formula & space group & case & functional & remark & result & experiment \\
\hline
tetragonal Al2 Se2 Te1 & #109 & - & HSE06 & - & volume 28.9 Å³/atom & - \\
monoclinic Au2 Sr3 Zn4 & #12 & - & r²SCAN & - & reflectance (450 nm) 60 %; reflectance (550 nm) 62 %; reflectance (633 nm) 64 %; reflectance (650 nm) 66 % & - \\
orthorhombic Ge3 P3 Rb1 & #26 & - & r2SCAN+rVV10 & - & field gradient Vzz (Rb) 6.30 ×10²¹ V/m²; field gradient's asymmetry (Rb) 0.91; quadrupole coupling size (Rb) 20.3 MHz; highest NQR line (Rb) 11.5 MHz & - \\
tetragonal Al1 Cu3 Ir4 & #139 & - & vdW-DF2 & - & computed band gap 0.00 eV & - \\
glassy Hf$_{0.72}$Sr$_{0.28}$O$_{x}$N$_{y}$ (N/(N+O) = 0.29) & - & - & r2SCAN+rVV10 & a learned potential made the glass & Cahill-Pohl minimum thermal conductivity at 300 K 0.76 W/(m K); Cahill-Pohl minimum thermal conductivity at high temperature 0.82 W/(m K); longitudinal speed of sound 4.35 km/s; transverse speed of sound 2.24 km/s & - \\
orthorhombic Ba1 Hf1 S2 Se1 & #62 & - & r²SCAN & - & volume 25.3 Å³/atom & - \\
B2 LaZn (100) surface & - & terminated by Zn over La & r²SCAN & - & work function 4.09 eV & - \\
body-centered cubic Li(111) on a Cu3Au-type HfIr$_{3}$(111) substrate, coincidence cell 3 & - & - & r2SCAN+rVV10 & - & work of separation 2.60 J/m²; shortest distance across 2.53 Å; contact potential -2.03 eV & - \\
rhombohedral La8 Sb3 Se1 Te4 & #166 & - & r2SCAN+rVV10 & - & plasma frequency 3.27 eV; rms Fermi velocity 5.26 ×10⁵ m/s; resistivity times mean free path 25.5 ×10⁻¹⁶ Ω m²; lowest plasma frequency 3.14 eV; highest plasma frequency 3.34 eV; resistivity times mean free path along best axis 24.6 ×10⁻¹⁶ Ω m² & - \\
leiteite ZnAs$_{2}$O$_{4}$ & - & electrons & HSE06 + SOC & - & Seebeck coefficient at 600 K (doping 1e+18 per cm³) -678 μV/K; Seebeck coefficient at 600 K (doping 1e+19 per cm³) -479 μV/K; Seebeck coefficient at 600 K (doping 1e+20 per cm³) -283 μV/K; Seebeck coefficient at 600 K (doping 1e+21 per cm³) -112 μV/K & - \\
Cs2AgZn(SCN)5 & Pmn21 & - & r2SCAN + SOC & - & valence spin splitting 1 meV; conduction spin splitting 0.00 meV & - \\
rhombohedral Hf1 La2 O6 Sr1 & #146 & - & r²SCAN & - & highest phonon frequency 647 cm-1; highest longitudinal phonon frequency at gamma 639 cm-1; mean phonon frequency 279 cm-1; Debye temperature of the mean phonon frequency 535 K; widest phonon gap 39 cm-1; zero point energy 51.9 meV/atom & - \\
α-MnMoO4-type CrVO$_{4}$ & - & - & r2SCAN+U & - & volume 11.8 Å³/atom & volume = 11.66 Å³/atom (293 K, diffraction) \\
Ag5Cu3 & P2/m & - & PET-OMAD-S (machine-learned potential) & - & lowest optical phonon at the zone centre (negative if imaginary) 57.17 cm⁻¹ & - \\
Cu1 Ti1 Zr2 & - & (110) film, around 11 Å in thickness & r²SCAN & - & density of states within about 0.2 eV of the Fermi level 1.184 states/eV per atom & - \\
monoclinic Bi1 Cu1 O2 & #11 & - & r2SCAN+rVV10 and r2SCAN & - & electron Frohlich coupling 1.37; electron polaron binding 52 meV; electron polaron mass 0.55 m_e; hole Frohlich coupling 2.69; hole polaron binding 104 meV; hole polaron mass 2.9 m_e & - \\